Computed values

## K2Na2NpO4 [C2/m]
r2SCAN+U results
volume: 17.7 Å³ per atom

## Pb₄MgS₅ [R3̄m]
GGA-PBEsol results
volume: 24.1 Å³ per atom

## MoFe₂AuN [P4/mmm]
GGA-PBEsol results
volume: 12.2 Å³ per atom

## YbRh₃Ga₂ [P6/mmm]
r²SCAN results
volume: 16.9 Å³ per atom

## HfTi2C3 [P3m1]
r²SCAN results
volume: 13.0 Å³ per atom

## La2AgSi [Fm-3m]
BLYP results
volume: 28.5 Å³ per atom

## Ca₂MgSe₃ [Cc]
MACE-MPA-0 (machine-learned potential) results
volume: 32.7 Å³ per atom

## C₁₈Br₆ [Fdd2], at 1.5 GPa
r2SCAN+D3(BJ)-ATM results
volume: 17.6 Å³ per atom
measured: C18Br6 (Fdd2) at ambient pressure: volume = 19.28 Å³/atom (150 K, diffraction)

## CoNi₄Al₅ [P3m1], at 4 GPa
EAM (force field) results
volume: 12.3 Å³ per atom

## Ir₆Zn₅Si [Immm]
r²SCAN results
volume: 13.4 Å³ per atom

## SbGa3P4 [P3m1]
GFN1-xTB (tight binding) results
volume: 23.6 Å³ per atom

## Cs₂MoOCl₅ [I4mm]
GGA-PBEsol results
volume: 29.1 Å³ per atom

## Ba₂SnTiO₆ [Fm3̄m]
GGA-PBEsol results
volume: 13.3 Å³ per atom

## La₂AsS [P4/mmm]
r²SCAN results
volume: 27.7 Å³ per atom

## CsCoPdF6 [Imma]
r2SCAN+U results
volume: 16.4 Å³ per atom

## MnCrCl6 [C2]
r2SCAN+U+rVV10 results
volume: 22.8 Å³ per atom